Computed values

r2SCAN+rVV10 gives triclinic C₁₈H₁₆FN (No. 2) a hole mass (at 21° from [110]) of 6.6 m_e and a hole mass (at 7° from c) of 23 m_e.
Experimentally, Sn2Ni3S2 (R-3m) has a band gap of 0 eV (metallic, no gap). HSE06 with spin-orbit coupling gives shandite Sn₂Ni₃S₂ a theoretical band gap of 0.00 eV.